Computed values

Ag3AsI6 (No. 147) was studied in HSE06, where its calculated smallest direct band-gap energy Eg,dir equals 2.30 eV.
Zr2TlN MAX phase was studied in r2SCAN+rVV10, where its net magnetization equals 0.00 μB/atom.
Within SCAN, Ge2STe (Pm) (+1.6% biaxial strain in the (100) plane) is found to have an electron band mass of 0.27 m₀.
antiperovskite MgCNi3 (at p = 12 GPa) was studied in r2SCAN, where its calculated bandgap equals 0.00 eV. Experiment gives MgCNi3 (Pm-3m) at ambient pressure a band gap of 0 eV (a metal, no gap).
barium holmium tantalate (No. 87) was studied in G0W0 from r2SCAN (remark: 4f levels left out), where its smallest direct energy gap from single-shot GW with r²SCAN orbitals and eigenvalues equals 5.63 eV and its difference between the direct and fundamental band gaps (G0W0 from r2SCAN) equals 0.04 eV.
Pb2TiReO6 (Imma) was studied in r2SCAN+U, where its calculated density equals 8.93 g cm⁻³, its formation energy with respect to competing phases equals 41 meV/atom and its total DOS at the Fermi energy equals 0.26 per eV per atom.
Within r2SCAN, La2PI2 (P-3m1) is found to have a r2SCAN Drude plasma frequency averaged in the layer plane of 3.29 eV.
Within r2SCAN, Na2Sr2Ti4VSi2O16(PO4) (C2) is found to have a static relative permittivity of 49.8.
ThFe3Al2 (No. 191) was studied in r2SCAN, where its net magnetization equals 0.00 μB/atom.
Cs2PdPt (No. 38) was studied in r2SCAN+rVV10, where its calculated density equals 6.78 g cm⁻³, its E_coh per atom equals 3.02 eV/atom and its total DOS at the Fermi energy equals 0.20 per eV per atom.
NaZnScSe3 (No. 62) was studied in r2SCAN+rVV10, where its ΔEf equals -1.44 eV/atom.
Within r2SCAN, Ca4MgSi2N6 (No. 70) is found to have an electronic part of the relative permittivity (εel) of 4.70, a lowest optical phonon frequency ω_opt(Γ) of 61 1/cm, a top of the phonon spectrum at Γ with the LO–TO correction applied of 960 1/cm and an average polar-mode frequency ⟨ω⟩ of 90 1/cm.
Within r2SCAN+rVV10, tetragonal Rb2TeI6 (P4/mnc) is found to have a net magnetization of 0.00 μB/atom.
Within MEAM (force field), vanadium (No. 229) (+1.5% axial strain in the [001] direction) is found to have a strain-induced change in total energy of 1.431 meV/atom and a σ (uniaxial, tension positive) of 2.177 GPa.
Ba2PbWO6 (Fm-3m) was studied in HSE06, where its atomic volume equals 16.3 A^3/atom.
YPtGe (Cmc21) was studied in the RPA on formation and cohesion (on PBEsol's orbitals), where its ΔEf^RPA equals -1.16 eV/atom.
Within r2SCAN, Ti2Si2O7 (C2/m) is found to have a maximum on-site magnetic moment of 0.71 Bohr magnetons and a magnetization of 0.00 T.
Within r2SCAN, BaIn2O2S2 (No. 164) is found to have a ΔEf of -1.61 eV/atom.
KTcH7 (No. 139) was studied in r2SCAN, where its ΔEf equals -0.11 eV/atom.
Within r2SCAN, Li11Ge2Si2 (No. 12) is found to have a net magnetization of 0.00 μB/atom.
Within PBEsol, ordered Sc0.5Al0.5N (010) (No. 33) (film thickness 6.8 Å) is found to have a surface ionisation energy of 4.48 eV.
TaWN (No. 156) (lattice fixed to that of TaWC) was studied in PET-MAD-S 1.6 (machine-learned potential), where its minimum optical phonon frequency ω_min at the Γ point (imaginary modes negative) equals -34.27 1/cm.
Within r2SCAN+U, CsLiO (No. 139) is found to have a net magnetization of 0.00 μB/atom.
Within HSE06, SrGe(BO3)2 (No. 148) is found to have an atomic volume of 10.8 A^3/atom.
Within r2SCAN, hcp magnesium (No. 194) is found to have a basal-plane resistivity due to electron-phonon scattering at 300 K of 4.431 μΩ cm, a c-axis ρe-ph at 300 K of 3.748 μΩ cm, an electron-phonon interaction constant lambda of 0.233 and an electron MFP at 300 K of 26.67 nm. As measured, it has a resistivity of 4.55 μΩ cm (hcp, single crystal, in the basal plane, 293 K), a resistivity of 3.85 μΩ cm (hcp, single crystal, along c, 293 K) and an electron–phonon coupling constant of 0.35.
Within r2SCAN, GaTiF6 (R-3) is found to have a calculated density of 3.84 g cm⁻³ and an E_coh per atom of 4.87 eV/atom.
SrRh3Ga2 (No. 191) was studied in r2SCAN, where its calculated density equals 8.40 g cm⁻³, its E_coh per atom equals 4.67 eV/atom and its total DOS at the Fermi energy equals 0.44 per eV per atom.
protactinium pentoxide (No. 87) was studied in r2SCAN, where its calculated density equals 9.36 g cm⁻³ and its E_coh per atom equals 7.66 eV/atom. Experiment gives Pa2O5 (cubic fluorite-related, Fm-3m) a density of 11.14 g/cm³.
Within r2SCAN+rVV10, PbVS3 (P63/mmc) (remark: doubtful: it includes the strain energy of another functional's geometry) is found to have a ΔEf of -0.77 eV/atom.
villiaumite (sodium fluoride) was studied in PET-OMAD-S (machine-learned potential), where its isotropic shear modulus μ (Hill approximation) equals 31.29 GPa, its VRH-averaged elastic modulus E equals 76.54 GPa, its elastic constant C11 equals 97.93 GPa, its elastic constant C12 equals 20.11 GPa, its elastic constant C44 equals 27.04 GPa and its Hill-averaged Poisson ratio equals 0.223. Measurements on NaF (Fm-3m) find a shear modulus of 31 GPa (rocksalt), a Young's modulus of 79.01 GPa (single crystal), a C11 of 97.1 GPa (villiaumite, single crystal, 298 K), a C12 of 22.9 GPa (4.2 K), a C44 of 28.1 GPa (rocksalt) and a Poisson's ratio of 0.24.
Cs2PdI2Br4 (No. 123) (without spin polarization) was studied in HSEsol, where its calculated bandgap equals 0.23 eV.
γ-titanium aluminide (No. 123) (at p = 4 GPa) was studied in PBEsol, where its cell parameter a equals 2.769 Å, its unit-cell edge length c equals 3.988 Å, its calculated density equals 4.064 g cm⁻³, its average nearest-neighbor distance ⟨dNN⟩ equals 2.769 Å, its smallest first-neighbour distance of aluminum equals 2.769 Å and its longest center-to-vertex distance in the Al coordination polyhedron equals 2.795 Å. As measured, TiAl (tetragonal P4/mmm) has a = 2.826, c = 4.074 Å (phase in multiphase Dy-doped Ti-Al alloy, XRD Rietveld refinement). As measured, TiAl (γ, P4/mmm) at ambient pressure has a density of 3.83 g/cm³.